First-principles data

When Y4HfN5 (No. 87) (pH: 7) is calculated with a Pourbaix diagram (r²SCAN, with tabulated energies of ions and oxides), the driving force to decompose in water at pH 7 and 1.23 V is 3.70 eV per atom, the share of its atoms other than O and H that dissolve or leave as gas at pH 7 and 1.23 V is 90 % and the volume of the solids with oxygen that it turns into at pH 7 and 1.23 V, over its own is 0.2. We ran a Pourbaix diagram (r²SCAN, with tabulated energies of ions and oxides) on Li2CaMgAl2N4 (No. 2) (pH: 7) and found that its driving force to decompose in water at pH 7 and 1.23 V is 3.20 eV per atom and its share of its atoms other than O and H that dissolve or leave as gas at pH 7 and 1.23 V is 80 %.